Simulation summary

PBEsol on HSE06 bands + spin-orbit coupling run on sphalerite ZnTe, under an applied pressure of 4 GPa finished: electron mobility at 300 K (mean over directions) = 1575 cm²/(V s), hole mobility at 300 K (mean over directions) = 230.5 cm²/(V s) [experiment: ZnTe (sphalerite, F-43m) at ambient pressure: electron mobility = 340 cm²/(V s) (298 K); ZnTe (zinc blende, F-43m) at ambient pressure: hole mobility = 100 cm²/(V s) (approximate)]
r2SCAN meta-GGA run on InPt2YGd [P42/mnm] finished: formation energy = -1.2 eV/atom
r2SCAN meta-GGA run on Sc3AsS2 [Immm] finished: resistivity at 300 K = 23 μΩ cm
r²SCAN+rVV10 run on InBF4 [F-43m] finished: density = 3.22 g/cm³, cohesive energy = 4.73 eV/atom
DFT-LDA run on rutile-type SiO2 finished: elastic constant C13 = 192.4 GPa, elastic constant C33 = 743.0 GPa, elastic constant C44 = 252.4 GPa, Poisson's ratio (Hill average) = 0.215, longitudinal speed of sound in a polycrystal = 11.87 km/s, transverse speed of sound in a polycrystal = 7.151 km/s [experiment: C13 = 203 GPa (stishovite (rutile structure), 298 K), C33 = 776 GPa (stishovite (rutile structure), 298 K), C44 = 252 GPa (stishovite (rutile structure), 298 K), Poisson's ratio = 0.217 (single crystal, Hill average of measured single-crystal constants), longitudinal speed of sound = 11.7 km/s (stishovite, 298 K, isotropic average from elastic moduli), transverse speed of sound = 7.16 km/s (stishovite, 300 K)]
r²SCAN+rVV10 run on Tl2OHCl [P21/m] finished: magnetic moment = 0.0 μB/atom
AM05 run on CoRh [R-3m], (11-20) slab, 4.0 Å thick film finished: density of states within about 0.2 eV of the Fermi level = 1.800 states/eV per atom, spin polarisation near the Fermi level = -30.23 %, largest spin moment on one atom = 2.064 μB
r2SCAN meta-GGA run on Ni2Sc2Ge [P4/mbm] finished: shear modulus = 40 GPa, Young's modulus = 108 GPa
PET-OMAD-S (machine-learned potential) run on spinel Ga2ZnO4 [Fd-3m] finished: mean lattice thermal conductivity at 300 K = 20.61 W/(m K), mean lattice thermal conductivity at 300 K with a single isotope of each element = 20.95 W/(m K) [experiment: thermal conductivity = 22.9 W/(m K) (single crystal, 295 K, 2-omega method)]
PBE+D3(BJ) run on BiSb3Se4Te2 [Pm], two-dimensional crystal, 1 layer thick finished: cleavage energy = 0.4 J/m2
rev-vdW-DF2 run on Ge4SSe3 [Pm], under an applied pressure of 2 GPa finished: calculated band gap = 0.5 eV [experiment: GeS0.25Se0.75 (alloy, Pnma): band gap = 1.27 eV (nanostructure, diffuse reflectance)]
r²SCAN+rVV10 run on 3R-Ta2CS2 [R-3m] finished: density = 9.19 g/cm³, energy above competing phases = 45 meV/atom, cohesive energy = 7.15 eV/atom, states at Fermi level = 0.13 per eV per atom
r2SCAN meta-GGA run on AuLaTe [Pnma] finished: density = 8.74 g/cm³, cohesive energy = 4.53 eV/atom
r2SCAN meta-GGA run on AlMgSc2C4 [Immm] finished: density = 3.43 g/cm³, cohesive energy = 5.69 eV/atom, states at Fermi level = 0.22 per eV per atom
GGA-PBE run on WTi4Si3 [P-6c2], spin-restricted finished: density = 6.20 g/cm³, cohesive energy = 6.08 eV/atom, states at Fermi level = 0.75 per eV per atom
r2SCAN meta-GGA run on K3Nb3O6(BO3)2 [P-62m] finished: magnetic moment = 0.0 μB/atom
HSE (33% exact exchange) defect energies in mass action run on Be-doped GaP (10^18.8 cm⁻³) grown at 900 °C with an anion share of 0 finished: log10 of the holes per cm³ = 18.58
PBEsol with the coupling to phonons run on LuRh3B2 [P6/mmm] finished: Sommerfeld coefficient γ = 8.47 mJ/(mol K²)
r2SCAN meta-GGA run on Rh6LiB4 [P-6m2] finished: volume = 11 Å³/atom
r2SCAN meta-GGA run on BaSrSiO4 [P3m1] finished: magnetic moment = 0.0 μB/atom
r2SCAN meta-GGA run on WLi4O5 [I4] finished: density = 5.48 g/cm³, energy above competing phases = 30 meV/atom, cohesive energy = 5.21 eV/atom
HSE06 hybrid DFT run on ScLiS2 [I41/amd] finished: calculated band gap = 2.3 eV
r²SCAN+rVV10 run on Tl3SbTe4 [I-43m] finished: magnetic moment = 0.0 μB/atom
DFT-LDA run on BeSO4 [I-4], -2.4% (001) biaxial strain finished: calculated band gap = 7.1 eV